As measured, unstrained ZnSe (cubic, F-43m) has a band gap of 2.6 eV. With PBEsol+D3, we obtain for ZnSe (space group P3m1) (on the lattice of ZnS) a calculated smallest valence-to-conduction band gap at the same k-point of 1.835 eV.
Calculations on GeSi₃ (space group Cmcm, #63) (biaxially strained by -0.75% in the (001) plane) with DFT (LDA) yield a calculated smallest valence-to-conduction band gap at the same k-point of 0.409 eV.
With BEEF-vdW, we obtain for BaMn₂Bi₂ (space group I4/mmm, #139) a calculated smallest valence-to-conduction band gap at the same k-point of 0.541 eV.
With hybrid DFT (HSE06), we obtain for AsInS₂ (space group R3m, #160) a calculated smallest valence-to-conduction band gap at the same k-point of 1.566 eV.
With hybrid DFT (HSE06), we obtain for Mg₂Cu₄SiGeS₆Se₂ (space group Cm, #8) (at p = 15 GPa) a calculated smallest valence-to-conduction band gap at the same k-point of 2.104 eV and a harmonic mean of the directional hole effective masses of 0.551 m₀.
Experimentally, unstrained SiO2 (P42/mnm) has an optical gap of 8.75 eV (single crystal, 290 K, optical absorption threshold). Calculations on coesite (SiO₂) (space group C2/c, #15) (uniaxial [001] strain of -2.4%, laterally clamped) with DD-RSH-CAM (remark: doubtful: a label or description may not fit the structure that was computed) yield a calculated smallest valence-to-conduction band gap at the same k-point of 10.75 eV.
Calculations on CdAgPO₄ (space group I4̄, #82) with DFT (PBEsol) yield a calculated smallest valence-to-conduction band gap at the same k-point of 1.654 eV.
In experiments on MgGeN2 (Pna21), the band gap is 4.28 eV (film, optical transmittance). Calculations on MgGeN₂ (space group R3m, #160) with rev-vdW-DF2 yield a calculated smallest valence-to-conduction band gap at the same k-point of 0.228 eV.
Calculations on PbSrPBr (space group R3m, #160) with hybrid DFT (HSE06) yield a calculated smallest valence-to-conduction band gap at the same k-point of 1.992 eV and a median optical transition energy of 4.815 eV.
Calculations on Ba₄Se₂BrCl₃ (space group Cm, #8) with GW (G0W0 from r2SCAN) yield a calculated smallest valence-to-conduction band gap at the same k-point of 5.028 eV.
With r2SCAN0, we obtain for In₂CF₂ (space group P3̄m1, #164) a calculated smallest valence-to-conduction band gap at the same k-point of 1.530 eV.
Experiment gives bulk LaTaN2O (alloy, Imma) a band gap of 2.0 eV (optical measurement). With hybrid DFT (HSE06), we obtain for the (010) surface of LaTaN2O (space group Pmc21) (11.3 Å film) a calculated smallest valence-to-conduction band gap at the same k-point of 2.763 eV.
Calculations on a 2D sheet of InGaS₂Se (space group Cmc2₁, #36) (2-layer stack) with r2SCAN+D3(BJ) yield a calculated smallest valence-to-conduction band gap at the same k-point of 2.289 eV.
With DD-RSH-CAM, we obtain for Al2GaP3 (space group R3) a calculated smallest valence-to-conduction band gap at the same k-point of 2.822 eV.
With PBEsol+D3(BJ), we obtain for RbAuO₂ (space group C2/m, #12) (at the lattice parameters of KAuO₂) a calculated smallest valence-to-conduction band gap at the same k-point of 1.439 eV.
With WC, we obtain for CaMgPb₂P₄ (space group I4̄, #82) a calculated smallest valence-to-conduction band gap at the same k-point of 0.490 eV.